{"formula": "Cd₅SeTe₄", "sg": "Cm", "case": "S_{Te} center (site 3 of 4), 1 in 12", "xc": "DFT (PBE)", "a-axis lattice constant [Å]": 15.21, "length of lattice vector b [Å]": 4.592, "unit-cell parameter c [Å]": 11.23, "⟨d⟩ from the doped site to its 4 NNs [Å]": 2.613, "volumetric strain based on volume per atom [%]": -2.160}
{"formula": "Ruddlesden-Popper strontium orthotitanate", "sg": "I4/mmm", "xc": "PET-OMAD-S (machine-learned potential)", "mean atomic volume [Å^3/atom]": 13.4, "experimental value": "volume 13.58 Å³/atom (diffraction)"}